DFT results

When trigonal Rb2PtC2 (No. 164) (start: r²SCAN) is calculated with G0W0 from r2SCAN, the min. Eg^dir (G0W0, r2SCAN start) is 2.14 eV and the difference between the direct and fundamental band gaps (G0W0 from r2SCAN) is 0.00 eV.
When GeS (Cmcm) (start: r²SCAN) is calculated with G0W0 from r2SCAN, the min. Eg^dir (G0W0, r2SCAN start) is 1.29 eV and the difference between the direct and fundamental band gaps (G0W0 from r2SCAN) is 0.21 eV. In the lab, GeS (Pnma) shows a smallest direct gap of 1.59 eV (single crystal, 295 K, photoreflectance).
When tetragonal AcS2 (No. 127) is calculated with G0W0 from r2SCAN, the min. Eg^dir (G0W0, r2SCAN start) is 1.89 eV and the difference between the direct and fundamental band gaps (G0W0 from r2SCAN) is 0.07 eV.
We ran G0W0 from r2SCAN on cubic Rb2BeSiO4 (No. 216) and found that its min. Eg^dir (G0W0, r2SCAN start) is 7.92 eV and its difference between the direct and fundamental band gaps (G0W0 from r2SCAN) is 0.01 eV.
We ran G0W0 from r2SCAN on orthorhombic RbAgCuVTe4 (No. 40) (start: r²SCAN) and found that its min. Eg^dir (G0W0, r2SCAN start) is 1.24 eV and its difference between the direct and fundamental band gaps (G0W0 from r2SCAN) is 0.01 eV.
We ran G0W0 from r2SCAN on tetragonal DySF (No. 129) (start: r²SCAN) (remark: 4f levels left out) and found that its min. Eg^dir (G0W0, r2SCAN start) is 2.88 eV and its difference between the direct and fundamental band gaps (G0W0 from r2SCAN) is 0.00 eV.